DFT results

[r2SCAN] CaLaGa3O7 in Cmm2: cell volume per atom = 13.9 A^3/atom
[r2SCAN] Sn4Sc5 in P6_3/mcm: cell volume per atom = 23.1 A^3/atom
[r²SCAN+rVV10] CrPSe3S in C2/m: cell volume per atom = 22.4 A^3/atom
[SOGGA] Cu5Cr in Cmmm (remark: not the ground state): cell volume per atom = 11.7 A^3/atom
[PBEsol] Pt5V4Ti in P4/mmm: cell volume per atom = 14.0 A^3/atom
[r2SCAN] GeSeS2 in R-3: cell volume per atom = 29.4 A^3/atom
[HSE06] ReTiB2 in Amm2: cell volume per atom = 9.8 A^3/atom
[SevenNet-0 (machine-learned potential)] Ni4Mo in I4/m: cell volume per atom = 11.7 A^3/atom [experiment: volume = 11.66 Å³/atom (diffraction)]
[LDA] P in R-3m: cell volume per atom = 21.9 A^3/atom [experiment: P (Cmce): volume = 19.03 Å³/atom (293 K, diffraction)]
[LDA] CaS3 in Aea2: cell volume per atom = 20.5 A^3/atom
[r2SCAN] AlMoTi2 in Fm-3m: cell volume per atom = 15.9 A^3/atom
[LDA] CdTe: cell volume per atom = 33.6 A^3/atom [experiment: volume = 34.01 Å³/atom (diffraction)]